Calculated properties

compound & symmetry & system & theory & remark & result & experiment \\
\hline
tetragonal CoPt (001) deposited on double perovskite Ca₃WO₆ (010) & - & - & r²SCAN+rVV10 with HSE06 band edges & this method failed a lab check: a barrier's change between two metals on one substrate & n-type Schottky barrier height 0.78 eV; p-type Schottky barrier height 3.84 eV & - \\
BaAgBi0.733P0.267 & P63/mmc & random alloy & r²SCAN+rVV10 & - & E_mix 20.2 meV/atom; Ω (regular solution model) 0.310 eV per shared site; mass density 7.29 g cm⁻³; deviation from Vegard's law, (V − V_Vegard)/V_Vegard 0.5 % & - \\
Ca3Ni2Ga9 & Immm & - & r2SCAN & - & lightness (L*) 80; a* value 1; b* 2; C* 3 & - \\
TiVSnC & P3̄m1 & - & r2SCAN & metallic, and in good metals electrons carry most of the heat & K/G 1.62; speed of sound (longitudinal) 6.36 km s⁻¹; S-wave velocity VS 3.70 km s⁻¹; Debye velocity 4.10 km s⁻¹; Debye temperature TD 505 K; minimum lattice contribution to the thermal conductivity 1.3 W/(m K) & - \\
MnPd₄Cu₄ & I4/mmm & (100) slab, slab thickness = 7.9 Å & HSE06 & doubtful: it includes the strain energy of another functional's geometry & surface formation energy 1.70 J m-2 & - \\
Co₂PdTe₆ & P3̄1m & - & r²SCAN+rVV10 & - & bare plasma frequency ωpl 4.40 eV; rms band velocity at the Fermi level 6.27 ×10⁵ m/s; figure of merit ρ0λ 17.4 ×10⁻¹⁶ Ω m²; minimum plasma energy ħω_p 3.57 eV; maximum plasma frequency 4.76 eV; product of bulk resistivity and mean free path (ρ0λ) along the optimal axis 14.9 ×10⁻¹⁶ Ω m² & - \\
Ti₂VCoZnSi & P4̄m2 & - & r2SCAN & - & mean atomic volume 13.7 Å³/atom & - \\
MoVSi₂ & P2/m & - & PET-OMAD-S (machine-learned potential) & - & lowest zone-center optical phonon frequency (negative if imaginary) -132.8 cm⁻¹ & - \\
Ag₂HgSnSe₃S & Cm & (110) slab & r²SCAN+rVV10 & - & surface formation energy 0.39 J m-2 & - \\
NaAuS & Cmcm & - & PBEsol & - & mean atomic volume 22.8 Å³/atom & - \\
ScFeRuSi₂ & I4̄m2 & - & r2SCAN & - & interband ε2 at 3 eV 12; interband ε2 at 5 eV 9.0 & - \\
ScOCl & Pmmn & - & SevenNet-0+D3(BJ) (machine-learned potential) & - & K0 44 GPa & - \\
Mo₃GeSi₅ & Imm2 & - & HSE06 & - & calculated electronic band gap 0.00 eV & - \\
SmRhZn & Pnma & (001) slab, top layer Sm, then Rh & r2SCAN & - & surface formation energy 1.41 J m-2 & - \\
CsSrCrO₄ & P2₁/m & - & r²SCAN with spin–orbit coupling & - & spin magnetisation 0.09 T & - \\
Tl₂CeBiS₄ & P2/m & - & r²SCAN+rVV10 & - & number of 6s electrons per thallium atom in filled states 1.9; occupied Tl 6s band center relative to the valence band maximum -5.37 eV; number of 6p electrons per thallium atom in filled states 0.9; number of 5d electrons per cerium atom in filled states 1.7; number of 4f electrons per cerium atom in filled states 1.2; occupied Ce 4f band center relative to the valence band maximum -0.30 eV & - \\
KAuPuSe₃ & Cmcm & - & r²SCAN+rVV10 & - & separation of the two highest valence bands in the VBM spin channel 0.15 eV & - \\
Zr2RuPtSb2 & I-42d & at 300 K & r2SCAN & - & κL 11 W/(m K); isotopically pure κph 12 W/(m K); lattice thermal conductivity at a grain size of 100 nm 6.4 W/(m K); thermal diffusivity α (lattice only) 6.1 mm²/s; volumetric heat capacity at constant volume 1.85 MJ/(m³ K); specific-heat-weighted anharmonic phonon linewidth in percent of frequency 0.37 & - \\
Mo₂Re₂H₃ & Pbam & (010) slab & PBEsol & - & E_vac − EF 4.35 eV & - \\
Nb₂CoSi₂ & C2/m & - & r2SCAN & - & E_f -0.67 eV atom⁻¹ & - \\
rhombohedral BaBiO₃ & - & - & SevenNet-l3i5 (machine-learned potential) & - & E_f -1.82 eV atom⁻¹ & - \\
In₂O₃ & Cmc2₁ & +1.5% equibiaxial strain in (001) & r2SCAN & - & electron band mass 0.29 mₑ & unstrained In2O3 (Ia-3): electron mass = 0.3 m_e (density-of-states) \\
Rb2GaWF6 & Fm-3m & - & r²SCAN+U & - & Néel temperature 1.1 K; molecular-field ordering temperature 1.5 K; Curie-Weiss temperature θCW -1.0 K; magnon bandwidth W 0.27 meV & - \\
KTl₂SbCl₆ & R3 & - & r²SCAN+rVV10 & - & mean atomic volume 31.2 Å³/atom & - \\
Cs₄SnO₄ & P2₁/c & neutral vacant O site, 4e site (0.08, 0.23, 0.98), under O-rich conditions & r²SCAN+rVV10 & - & unrelaxed E_form 3.86 eV; change in total magnetization 0.0 μB & - \\
DyCu2Al2 & I4/mmm & - & r2SCAN & - & r2SCAN electron-phonon resistivity at 300 K in the lowest-resistivity direction 9.94 micro-ohm cm; resistivity ratio of the least conductive to the most conductive direction at the r2SCAN level 1.48; r2SCAN electron-phonon resistivity at 77 K in the Ziman approximation 1.86 micro-ohm cm; temperature coefficient of resistivity (TCR) due to electron-phonon scattering at 300 K, calculated with r2SCAN 0.364 % per K; Drude momentum relaxation time at T = 300 K calculated with r²SCAN 11.3 fs; r2SCAN plasma frequency 6.25 eV & - \\
Lu & P6₃/mmc & - & SevenNet-l3i5 (machine-learned potential) & - & mean atomic volume 29.5 Å³/atom & volume = 29.69 Å³/atom (diffraction) \\
Mg2GeO4 & Pbam & (010) surface, 13.5 Å film & LDA & - & surface ionization energy 6.54 eV & - \\
Sc₄As₂Se₃ & C2/m & +3% uniaxial strain parallel to [010] & PBEsol & - & calculated Eg^dir 0.625 eV & - \\
BaGe₆ & Cmcm & - & r2SCAN & - & density of states at the Fermi energy 0.31 per eV per atom & - \\
BiNbO₄ & Cmc2₁ & - & r2SCAN & - & na 2.519; n (E ∥ b) 2.366; nc 2.402 & - \\
Sr3AlHO4 & I4/mcm & (101) surface, ending in half a plane of HO2 over Sr, O, SrAl, O, Sr, HO2 and Sr, from the bulk band edges & r2SCAN & - & surface electron affinity χ 0.13 eV & - \\